Formula; Space group; expt.; Theory; Result
NbMoCo6; P-6m2; -; GGA-PBEsol; "ρ 9.975 g/cm^3; mean nearest-neighbor separation 2.454 Å; lattice constant a 5.069 Å; c-axis length 4.059 Å; mean distance between the molybdenum site and the 12 closest atoms 2.532 Å"
orthorhombic CrO₄P; Cmmm; -; r²SCAN+U; "ρ 4.76 g/cm^3; ΔE vs. competing phases 290 meV/atom"
rhombohedral Li₄MgN₂; R3m; -; r²SCAN; "ρ 2.06 g/cm^3; ΔE vs. competing phases 16 meV/atom; cohesive energy E_c 3.09 eV atom⁻¹"
orthorhombic EuNaO₆Ti₂; Pmc2₁; -; r²SCAN; "ρ 5.42 g/cm^3; ΔE vs. competing phases -18 meV/atom; cohesive energy E_c 6.14 eV atom⁻¹"
BeAl2S4; I-4; -; r²SCAN+rVV10; "ρ 2.40 g/cm^3; ΔE vs. competing phases 8 meV/atom; cohesive energy E_c 4.63 eV atom⁻¹"
monoclinic Be₂K₂S₄Te; C2/m; -; r²SCAN+rVV10; "ρ 2.79 g/cm^3; ΔE vs. competing phases 76 meV/atom; cohesive energy E_c 3.74 eV atom⁻¹"
H-LaBO3; P21/m; density = 5.06 g/cm³ (high-temperature monoclinic, directly measured density); r²SCAN; "ρ 5.11 g/cm^3; ΔE vs. competing phases 16 meV/atom; cohesive energy E_c 7.06 eV atom⁻¹"
Mg2VO3; Imm2; -; r²SCAN; "ρ 4.29 g/cm^3; ΔE vs. competing phases 24 meV/atom; cohesive energy E_c 5.48 eV atom⁻¹"
hexagonal CsF₆Sb; P6₃mc; -; GGA-PBE; "ρ 2.01 g/cm^3; ΔE vs. competing phases 34 meV/atom; cohesive energy E_c 3.83 eV atom⁻¹"
orthorhombic FeKMnS₃; C222₁; -; r²SCAN; "ρ 2.58 g/cm^3; cohesive energy E_c 3.74 eV atom⁻¹"
RbCa2InI6; P21/m; -; r²SCAN+rVV10; "ρ 4.32 g/cm^3; ΔE vs. competing phases 9 meV/atom; cohesive energy E_c 3.22 eV atom⁻¹"
Li2Ca3Hf8N12; R-3m; -; r²SCAN+rVV10; "ρ 9.75 g/cm^3; ΔE vs. competing phases 6 meV/atom; cohesive energy E_c 6.67 eV atom⁻¹; total DOS at the Fermi energy 0.16 per eV per atom"
hexagonal Ga₂Sr; P6/mmm; a = 4.348, c = 4.736 Å (Guinier powder XRD); GGA-PBEsol; "ρ 5.028 g/cm^3; mean nearest-neighbor separation 2.792 Å; lattice constant a 4.297 Å; c-axis length 4.690 Å; mean distance between the strontium site and the 12 closest atoms 3.414 Å"
BaPbF4; P4/mmm; -; GGA-PBEsol; "ρ 6.430 g/cm^3; mean nearest-neighbor separation 2.583 Å; average distance from Pb to its 8 nearest neighbors 2.573 Å; average distance from Ba to its 8 nearest neighbors 2.634 Å"
monoclinic Cs₂O₄SrTh; P2/m; -; r²SCAN; "ρ 6.42 g/cm^3; ΔE vs. competing phases -9 meV/atom; cohesive energy E_c 5.33 eV atom⁻¹"
cubic CsI₃Pd; Pm-3m; -; r²SCAN+rVV10; "ρ 5.85 g/cm^3; ΔE vs. competing phases 0 meV/atom; cohesive energy E_c 2.80 eV atom⁻¹; total DOS at the Fermi energy 0.26 per eV per atom"
rhombohedral Al₂C₃N₃O₃Re; R3; -; r²SCAN; "ρ 4.25 g/cm^3; ΔE vs. competing phases 605 meV/atom; cohesive energy E_c 5.83 eV atom⁻¹"
orthorhombic AsHTi₃; Cmcm; -; r²SCAN; "ρ 5.52 g/cm^3; ΔE vs. competing phases 21 meV/atom; cohesive energy E_c 4.57 eV atom⁻¹; total DOS at the Fermi energy 0.51 per eV per atom"
monoclinic Br₂Se₂Ta; C2/m; -; r²SCAN+rVV10; "ρ 6.48 g/cm^3; ΔE vs. competing phases 46 meV/atom; cohesive energy E_c 4.17 eV atom⁻¹"
orthorhombic O₃PdSr₂; Immm; density = 6.06 g/cm³ (X-ray density, X-ray powder diffraction); r²SCAN; "ρ 6.05 g/cm^3; ΔE vs. competing phases -39 meV/atom; cohesive energy E_c 4.98 eV atom⁻¹"
hexagonal Fe₃Ni₂Y; P6/mmm; -; GGA-PBE; "ρ 7.24 g/cm^3; ΔE vs. competing phases 71 meV/atom; cohesive energy E_c 4.89 eV atom⁻¹; total DOS at the Fermi energy 0.89 per eV per atom"
hexagonal Re₃RuZr₂; P6₃/mmc; -; GGA-PBE; "ρ 13.46 g/cm^3; ΔE vs. competing phases 30 meV/atom; cohesive energy E_c 7.49 eV atom⁻¹; total DOS at the Fermi energy 0.85 per eV per atom"
monoclinic INY; C2/m; -; r²SCAN+rVV10; "ρ 5.42 g/cm^3; ΔE vs. competing phases 167 meV/atom; cohesive energy E_c 5.00 eV atom⁻¹"
orthorhombic K₂PtTe₂; Immm; -; r²SCAN+rVV10; "ρ 5.52 g/cm^3; ΔE vs. competing phases -48 meV/atom; cohesive energy E_c 3.53 eV atom⁻¹"